Laboratory data

Measurements on SnH2CPO3 (P21/c, Z = 4, 293 K, diffraction) yield a conventional cell volume of 398.1 Å³.
Measurements on NdTiGe (P4/nmm, Z = 2, diffraction) yield a conventional cell volume of 132.4 Å³.
Measurements on H7C5SNO5 (P21/c, Z = 4, 293 K, diffraction) yield a conventional cell volume of 760.3 Å³.
Measurements on KBrF4 (KBrF4 type, I4/mcm, 24 atoms per cell) yield a conventional cell volume of 423.2 Å³.
Measurements on NaCN (Pmmn, Z = 2, 5 K, neutron powder diffraction) yield a conventional cell volume of 95.11 Å³.
By experiment, one obtains for Ca2Al2Sn2O9 (Pbcn, 60 atoms per cell, 293 K, diffraction) a conventional cell volume of 735.2 Å³.
By experiment, one obtains for Na2Co3H10S3O18 (Cmc21, 144 atoms per cell, 298 K, diffraction) a conventional cell volume of 1435 Å³.
By experiment, one obtains for GdInAu2 (Fm-3m, 16 atoms per cell, diffraction) a conventional cell volume of 334.3 Å³.
Measurements on K2IrF6 (hexagonal, P-3m1, Z = 1, X-ray powder diffraction) yield a conventional cell volume of 134.9 Å³.
Measurements on Li4BH10N3 (I213, Z = 8, 293 K, diffraction) yield a conventional cell volume of 1216 Å³.
By experiment, one obtains for HoBiPt (F-43m, 12 atoms per cell, powder X-ray diffraction) a conventional cell volume of 291.7 Å³.
Measurements on MgSb2O6 (bystromite (tetragonal), P42/mnm, Z = 2, 300 K, powder XRD full-profile refinement) yield a conventional cell volume of 200 Å³.
By experiment, one obtains for LuFe2O4 (R-3m, hexagonal axes, 21 atoms per cell, diffraction) a conventional cell volume of 259.2 Å³.
By experiment, one obtains for PrInAg2 (Fm-3m, 16 atoms per cell) a conventional cell volume of 354.1 Å³.
Measurements on LiCoAsO4 (Pnma, Z = 4, powder XRD) yield a conventional cell volume of 306.6 Å³.
Measurements on CsAl(MoO4)2 (P-3m1, 12 atoms per cell, 295 K) yield a conventional cell volume of 214.5 Å³.
Measurements on CeInPd (P-62m, 9 atoms per cell, 293 K, diffraction) yield a conventional cell volume of 206.6 Å³.
By experiment, one obtains for Zr2K(PO4)3 (rhombohedral, R-3c, hexagonal axes, Z = 6) a conventional cell volume of 1570 Å³.
By experiment, one obtains for Be2B (Fm-3m, 12 atoms per cell, diffraction) a conventional cell volume of 101.8 Å³.
Measurements on Zr3Ni3Sb4 (I-43d, 40 atoms per cell, 295 K, diffraction) yield a conventional cell volume of 744.1 Å³.
By experiment, one obtains for La2Zr2O7 (Fd-3m, Z = 8, polycrystal, X-ray diffraction) a conventional cell volume of 1262 Å³.
By experiment, one obtains for C10H8Cl4N2Pt (P-1, 25 atoms per cell, 150 K, diffraction) a conventional cell volume of 338.9 Å³.
Measurements on FeTiO3 (ilmenite, R-3, hexagonal axes, Z = 6, powder, hexagonal setting) yield a conventional cell volume of 315.8 Å³.
Measurements on H5C5SNO (Pca21, Z = 8, 293 K, diffraction) yield a conventional cell volume of 1196 Å³.
Measurements on ThGa2 (P6/mmm, 3 atoms per cell, diffraction) yield a conventional cell volume of 66.5 Å³.
By experiment, one obtains for U4Re7Si6 (Im-3m, Z = 2, diffraction) a conventional cell volume of 556.2 Å³.
Measurements on NbFe2 (C14, P63/mmc, Z = 4) yield a conventional cell volume of 159.9 Å³.
Measurements on Ar (fcc, Fm-3m, 4 atoms per cell, single crystal, 0 K) yield a conventional cell volume of 153.1 Å³.
Measurements on Cu3N (cubic, Pm-3m, 4 atoms per cell) yield a conventional cell volume of 54.87 Å³.
By experiment, one obtains for H6C3NO2 (P-1, 24 atoms per cell, 120 K, diffraction) a conventional cell volume of 196 Å³.
Measurements on C9H3F5 (P-1, 34 atoms per cell, 183 K, diffraction) yield a conventional cell volume of 384.4 Å³.
By experiment, one obtains for GdV6Sn6 (P6/mmm, 13 atoms per cell, single crystal, single-crystal X-ray diffraction) a conventional cell volume of 244.7 Å³.